At the rigid-ion Morse (force field) level, tetragonal Ba4CaO5 (I4/m) shows a lowest optical phonon at the zone centre (negative if imaginary) of -83.32 cm⁻¹.
According to r2SCAN+D3(BJ)-ATM, α-cristobalite GeO2 (+2.25% [100] uniaxial strain) has a lowest optical phonon at the zone centre (negative if imaginary) of 71.82 cm⁻¹, a mean electronic relative permittivity of 2.800 and a long-wavelength refractive index (mean over directions) of 1.673. In experiments on unstrained GeO2 (P42/mnm), the electronic permittivity is 4.1 (in the basal plane). In experiments on unstrained GeO2 (quartz, P3121), the refractive index is 1.735.
According to HSE06, tetragonal Al4AsSe3 (I4/mmm) has a lowest optical phonon at the zone centre (negative if imaginary) of 88.79 cm⁻¹.
At the rVV10 level, orthorhombic CuSiO3 (Pmma) (ε_biax = -1% in the (001) plane) (remark: not the ground state) shows a lowest optical phonon at the zone centre (negative if imaginary) of 49.95 cm⁻¹.